DFT results

[r2SCAN] CaNi4CuSi3 (Cmcm): magnetic moment per atom = 0.0 μ_B/atom
[r2SCAN] InAu₂Ac (Fm3̄m): calculated bandgap energy = 0.0 eV
[PBEsol] WS2: monolayer WS2 with 1 O and 2 H added, and 2 W removed, structure 7dd903: energy relative to the initial configuration = 0.54 eV
[HSE06] MgSrSi (Pnma): calculated direct band gap = 0.39 eV
[r²SCAN+rVV10] CrPbO₄ (I4₁/amd): atomic volume = 15 Å³/atom [measured: CrPbO4 (P21/c): volume 14.62 Å³/atom (diffraction)]
[PBEsol] Mo, (001) biaxial strain, ε = +1.6%: ρ(300 K) = 6 μΩ-cm [measured: unstrained Mo (Im-3m): resistivity 5.34 μΩ cm (polycrystal, 293 K, handbook value)]
[PBEsol] rock-salt BaO (Fm-3m) (remark: doubtful): total (electronic + ionic) dielectric constant = 67 [measured: static permittivity 34 (at 248 and 333 K, 600 MHz)]
[HSE06@PBE] MgGeO₃ ilmenite, pressurized to 8 GPa: calculated minimum direct band gap = 6.236 eV [measured: MgGeO3 (Pbca) at ambient pressure: optical gap 5.68 eV (polycrystal, 295 K, diffuse reflectance)]